tetragonal Ta₂NiRuSn₂ (I4̄2d) | DFT-r2SCAN | constant-volume heat capacity at 50 K: 38.4 J/(mol K) | constant-volume heat capacity at 100 K: 93.6 J/(mol K) | constant-volume heat capacity at 200 K: 130.8 J/(mol K) | constant-volume heat capacity at 298 K: 141.0 J/(mol K) | constant-volume heat capacity at 600 K: 147.6 J/(mol K) | constant-volume heat capacity at 1000 K: 148.8 J/(mol K)
monoclinic Rb₆AlSb₃ (P2₁/m) | r2SCAN+rVV10 | constant-volume heat capacity at 50 K: 165 J/(mol K) | constant-volume heat capacity at 100 K: 215 J/(mol K) | constant-volume heat capacity at 200 K: 238 J/(mol K) | constant-volume heat capacity at 298 K: 244 J/(mol K) | constant-volume heat capacity at 600 K: 248 J/(mol K) | constant-volume heat capacity at 1000 K: 249 J/(mol K)
triclinic BaCuO₂(O₂) (P1̄) | DFT-r2SCAN | constant-volume heat capacity at 50 K: 29.4 J/(mol K) | constant-volume heat capacity at 100 K: 63.0 J/(mol K) | constant-volume heat capacity at 200 K: 100.2 J/(mol K) | constant-volume heat capacity at 298 K: 118.2 J/(mol K) | constant-volume heat capacity at 600 K: 138.6 J/(mol K) | constant-volume heat capacity at 1000 K: 145.2 J/(mol K)
orthorhombic MnAl₂AsO₈ (Cmmm) | r2SCAN+U | constant-volume heat capacity at 50 K: 7 J/(mol K) | constant-volume heat capacity at 100 K: 47 J/(mol K) | constant-volume heat capacity at 200 K: 142 J/(mol K) | constant-volume heat capacity at 298 K: 202 J/(mol K) | constant-volume heat capacity at 600 K: 269 J/(mol K) | constant-volume heat capacity at 1000 K: 288 J/(mol K)
Ba2Ag2HfSe5 (C2/m) | r2SCAN+rVV10 | constant-volume heat capacity at 50 K: 124 J/(mol K) | constant-volume heat capacity at 100 K: 199 J/(mol K) | constant-volume heat capacity at 200 K: 235 J/(mol K) | constant-volume heat capacity at 298 K: 243 J/(mol K) | constant-volume heat capacity at 600 K: 248 J/(mol K) | constant-volume heat capacity at 1000 K: 249 J/(mol K)
alpha-strontium pyrovanadate (Sr2V2O7) (P1̄) | DFT-r2SCAN | constant-volume heat capacity at 50 K: 47 J/(mol K) | constant-volume heat capacity at 100 K: 107 J/(mol K) | constant-volume heat capacity at 200 K: 172 J/(mol K) | constant-volume heat capacity at 298 K: 207 J/(mol K) | constant-volume heat capacity at 600 K: 250 J/(mol K) | constant-volume heat capacity at 1000 K: 265 J/(mol K)
monoclinic K₂CrH₂F₈ (P2₁/c) | r2SCAN+U | constant-volume heat capacity at 50 K: 72 J/(mol K) | constant-volume heat capacity at 100 K: 140 J/(mol K) | constant-volume heat capacity at 200 K: 208 J/(mol K) | constant-volume heat capacity at 298 K: 243 J/(mol K) | constant-volume heat capacity at 600 K: 286 J/(mol K) | constant-volume heat capacity at 1000 K: 303 J/(mol K)
orthorhombic SrAl₂SiO₃N₂ (P2₁2₁2₁) | DFT-r2SCAN | constant-volume heat capacity at 50 K: 20.7 J/(mol K) | constant-volume heat capacity at 100 K: 54.9 J/(mol K) | constant-volume heat capacity at 200 K: 108.9 J/(mol K) | constant-volume heat capacity at 298 K: 145.8 J/(mol K) | constant-volume heat capacity at 600 K: 196.2 J/(mol K) | constant-volume heat capacity at 1000 K: 213.3 J/(mol K)
orthorhombic Na₂Mg₂FeH₈ (Pbam) | DFT-r2SCAN | constant-volume heat capacity at 50 K: 25 J/(mol K) | constant-volume heat capacity at 100 K: 70 J/(mol K) | constant-volume heat capacity at 200 K: 126 J/(mol K) | constant-volume heat capacity at 298 K: 165 J/(mol K) | constant-volume heat capacity at 600 K: 243 J/(mol K) | constant-volume heat capacity at 1000 K: 286 J/(mol K)
monoclinic AgSnO(PO₄) (C2/c) | DFT-r2SCAN | constant-volume heat capacity at 50 K: 31.2 J/(mol K) | constant-volume heat capacity at 100 K: 67.2 J/(mol K) | constant-volume heat capacity at 200 K: 113.6 J/(mol K) | constant-volume heat capacity at 298 K: 140.8 J/(mol K) | constant-volume heat capacity at 600 K: 177.6 J/(mol K) | constant-volume heat capacity at 1000 K: 190.4 J/(mol K)
Ba3Zr2TiO9 (P-3m1) | DFT-r2SCAN | constant-volume heat capacity at 50 K: 61 J/(mol K) | constant-volume heat capacity at 100 K: 153 J/(mol K) | constant-volume heat capacity at 200 K: 262 J/(mol K) | constant-volume heat capacity at 298 K: 310 J/(mol K) | constant-volume heat capacity at 600 K: 356 J/(mol K) | constant-volume heat capacity at 1000 K: 368 J/(mol K)
orthorhombic cesium difluorophosphate (CsPO₂F₂) (Pnma) | DFT-r2SCAN | constant-volume heat capacity at 50 K: 54.6 J/(mol K) | constant-volume heat capacity at 100 K: 72.6 J/(mol K) | constant-volume heat capacity at 200 K: 94.8 J/(mol K) | constant-volume heat capacity at 298 K: 110.4 J/(mol K) | constant-volume heat capacity at 600 K: 133.2 J/(mol K) | constant-volume heat capacity at 1000 K: 142.8 J/(mol K)
rhombohedral bismuth scandate (BiScO₃) (R3c) | DFT-r2SCAN | constant-volume heat capacity at 50 K: 20.5 J/(mol K) | constant-volume heat capacity at 100 K: 46.0 J/(mol K) | constant-volume heat capacity at 200 K: 84.0 J/(mol K) | constant-volume heat capacity at 298 K: 102.0 J/(mol K) | constant-volume heat capacity at 600 K: 118.0 J/(mol K) | constant-volume heat capacity at 1000 K: 122.0 J/(mol K)
orthorhombic potassium monophosphide (KP) (P2₁2₁2₁) | r2SCAN+rVV10 | constant-volume heat capacity at 50 K: 15.8 J/(mol K) | constant-volume heat capacity at 100 K: 31.0 J/(mol K) | constant-volume heat capacity at 200 K: 42.6 J/(mol K) | constant-volume heat capacity at 298 K: 46.2 J/(mol K) | constant-volume heat capacity at 600 K: 49.0 J/(mol K) | constant-volume heat capacity at 1000 K: 49.6 J/(mol K)
monoclinic Sr₆Co₅O₁₅ (C2) | r2SCAN+U | constant-volume heat capacity at 50 K: 81 J/(mol K) | constant-volume heat capacity at 100 K: 208 J/(mol K) | constant-volume heat capacity at 200 K: 400 J/(mol K) | constant-volume heat capacity at 298 K: 504 J/(mol K) | constant-volume heat capacity at 600 K: 606 J/(mol K) | constant-volume heat capacity at 1000 K: 632 J/(mol K)
triclinic Bi₄Ru₂O₁₁ (P1̄) | DFT-r2SCAN | constant-volume heat capacity at 50 K: 78 J/(mol K) | constant-volume heat capacity at 100 K: 168 J/(mol K) | constant-volume heat capacity at 200 K: 287 J/(mol K) | constant-volume heat capacity at 298 K: 345 J/(mol K) | constant-volume heat capacity at 600 K: 401 J/(mol K) | constant-volume heat capacity at 1000 K: 415 J/(mol K)
tetragonal KBC₄N₄ (I4₁/a) | DFT-r2SCAN | constant-volume heat capacity at 50 K: 55 J/(mol K) | constant-volume heat capacity at 100 K: 98 J/(mol K) | constant-volume heat capacity at 200 K: 144 J/(mol K) | constant-volume heat capacity at 298 K: 169 J/(mol K) | constant-volume heat capacity at 600 K: 204 J/(mol K) | constant-volume heat capacity at 1000 K: 224 J/(mol K)
tetragonal BaAg₂Sn₂ (I4/mmm) | DFT-r2SCAN | constant-volume heat capacity at 50 K: 73.5 J/(mol K) | constant-volume heat capacity at 100 K: 106.5 J/(mol K) | constant-volume heat capacity at 200 K: 119.5 J/(mol K) | constant-volume heat capacity at 298 K: 122.5 J/(mol K) | constant-volume heat capacity at 600 K: 124.0 J/(mol K) | constant-volume heat capacity at 1000 K: 124.5 J/(mol K)
monoclinic Ca₂Pt₂Ge (C2/c) | DFT-r2SCAN | constant-volume heat capacity at 50 K: 47.0 J/(mol K) | constant-volume heat capacity at 100 K: 90.0 J/(mol K) | constant-volume heat capacity at 200 K: 114.0 J/(mol K) | constant-volume heat capacity at 298 K: 119.5 J/(mol K) | constant-volume heat capacity at 600 K: 123.5 J/(mol K) | constant-volume heat capacity at 1000 K: 124.5 J/(mol K)
CaPo (Fm-3m) | r2SCAN+rVV10 | constant-volume heat capacity at 50 K: 25.2 J/(mol K) | constant-volume heat capacity at 100 K: 39.8 J/(mol K) | constant-volume heat capacity at 200 K: 47.0 J/(mol K) | constant-volume heat capacity at 298 K: 48.6 J/(mol K) | constant-volume heat capacity at 600 K: 49.6 J/(mol K) | constant-volume heat capacity at 1000 K: 49.8 J/(mol K)
NiMnIn2O6 (P21/c) | r2SCAN+U | constant-volume heat capacity at 50 K: 26 J/(mol K) | constant-volume heat capacity at 100 K: 74 J/(mol K) | constant-volume heat capacity at 200 K: 150 J/(mol K) | constant-volume heat capacity at 298 K: 191 J/(mol K) | constant-volume heat capacity at 600 K: 232 J/(mol K) | constant-volume heat capacity at 1000 K: 243 J/(mol K)
trigonal Ba₃Sc₂WO₉ (P3̄m1) | DFT-r2SCAN | constant-volume heat capacity at 50 K: 61 J/(mol K) | constant-volume heat capacity at 100 K: 148 J/(mol K) | constant-volume heat capacity at 200 K: 253 J/(mol K) | constant-volume heat capacity at 298 K: 303 J/(mol K) | constant-volume heat capacity at 600 K: 352 J/(mol K) | constant-volume heat capacity at 1000 K: 366 J/(mol K)
ErMnO3 (Pnma) | r2SCAN+U | constant-volume heat capacity at 50 K: 15.0 J/(mol K) | constant-volume heat capacity at 100 K: 39.0 J/(mol K) | constant-volume heat capacity at 200 K: 77.5 J/(mol K) | constant-volume heat capacity at 298 K: 97.5 J/(mol K) | constant-volume heat capacity at 600 K: 116.5 J/(mol K) | constant-volume heat capacity at 1000 K: 121.5 J/(mol K) [measured: ErMnO3 (P63cm): heat capacity 104.8 J/(mol K) (298 K)]
monoclinic arsenic trioxide (As₂O₃) (P2₁) | r2SCAN+rVV10 | constant-volume heat capacity at 50 K: 23.5 J/(mol K) | constant-volume heat capacity at 100 K: 45.0 J/(mol K) | constant-volume heat capacity at 200 K: 76.0 J/(mol K) | constant-volume heat capacity at 298 K: 94.5 J/(mol K) | constant-volume heat capacity at 600 K: 115.0 J/(mol K) | constant-volume heat capacity at 1000 K: 121.0 J/(mol K) [measured: As2O3 (arsenolite, Fd-3m): heat capacity 95.65 J/(mol K) (298 K)]
Ag2PdO2 (Immm) | DFT-r2SCAN | constant-volume heat capacity at 50 K: 40.5 J/(mol K) | constant-volume heat capacity at 100 K: 67.0 J/(mol K) | constant-volume heat capacity at 200 K: 96.0 J/(mol K) | constant-volume heat capacity at 298 K: 109.0 J/(mol K) | constant-volume heat capacity at 600 K: 120.5 J/(mol K) | constant-volume heat capacity at 1000 K: 123.0 J/(mol K)
Bi2NiO6 (Pnnm) | r2SCAN+U | constant-volume heat capacity at 50 K: 28.8 J/(mol K) | constant-volume heat capacity at 100 K: 73.8 J/(mol K) | constant-volume heat capacity at 200 K: 143.1 J/(mol K) | constant-volume heat capacity at 298 K: 178.2 J/(mol K) | constant-volume heat capacity at 600 K: 210.6 J/(mol K) | constant-volume heat capacity at 1000 K: 219.6 J/(mol K)
orthorhombic triiron boride (Fe3B) | DFT-r2SCAN | constant-volume heat capacity at 50 K: 9.2 J/(mol K) | constant-volume heat capacity at 100 K: 36.4 J/(mol K) | constant-volume heat capacity at 200 K: 68.8 J/(mol K) | constant-volume heat capacity at 298 K: 82.4 J/(mol K) | constant-volume heat capacity at 600 K: 94.8 J/(mol K) | constant-volume heat capacity at 1000 K: 98.0 J/(mol K)
SrCu(TeO3)2 (C2/c) | DFT-r2SCAN | constant-volume heat capacity at 50 K: 54 J/(mol K) | constant-volume heat capacity at 100 K: 109 J/(mol K) | constant-volume heat capacity at 200 K: 168 J/(mol K) | constant-volume heat capacity at 298 K: 199 J/(mol K) | constant-volume heat capacity at 600 K: 233 J/(mol K) | constant-volume heat capacity at 1000 K: 243 J/(mol K)
orthorhombic Rb₂Pd₃S₄ (Fmmm) | DFT-r2SCAN | constant-volume heat capacity at 50 K: 80.1 J/(mol K) | constant-volume heat capacity at 100 K: 137.7 J/(mol K) | constant-volume heat capacity at 200 K: 191.7 J/(mol K) | constant-volume heat capacity at 298 K: 207.9 J/(mol K) | constant-volume heat capacity at 600 K: 220.5 J/(mol K) | constant-volume heat capacity at 1000 K: 223.2 J/(mol K)
monoclinic Ag₂PdF₅ (C2/c) | DFT-r2SCAN | constant-volume heat capacity at 50 K: 60.8 J/(mol K) | constant-volume heat capacity at 100 K: 112.0 J/(mol K) | constant-volume heat capacity at 200 K: 159.2 J/(mol K) | constant-volume heat capacity at 298 K: 177.6 J/(mol K) | constant-volume heat capacity at 600 K: 193.6 J/(mol K) | constant-volume heat capacity at 1000 K: 197.6 J/(mol K)
monoclinic aluminum selenide (Al₂Se₃) (Cc) | r2SCAN+rVV10 | constant-volume heat capacity at 50 K: 35.5 J/(mol K) | constant-volume heat capacity at 100 K: 67.0 J/(mol K) | constant-volume heat capacity at 200 K: 99.5 J/(mol K) | constant-volume heat capacity at 298 K: 111.5 J/(mol K) | constant-volume heat capacity at 600 K: 121.0 J/(mol K) | constant-volume heat capacity at 1000 K: 123.5 J/(mol K) [measured: heat capacity 118 J/(mol K) (monoclinic, 298.15 K)]
LiCuO (I4/mmm) | DFT-r2SCAN | constant-volume heat capacity at 50 K: 10.8 J/(mol K) | constant-volume heat capacity at 100 K: 24.6 J/(mol K) | constant-volume heat capacity at 200 K: 46.2 J/(mol K) | constant-volume heat capacity at 298 K: 57.9 J/(mol K) | constant-volume heat capacity at 600 K: 69.6 J/(mol K) | constant-volume heat capacity at 1000 K: 72.9 J/(mol K)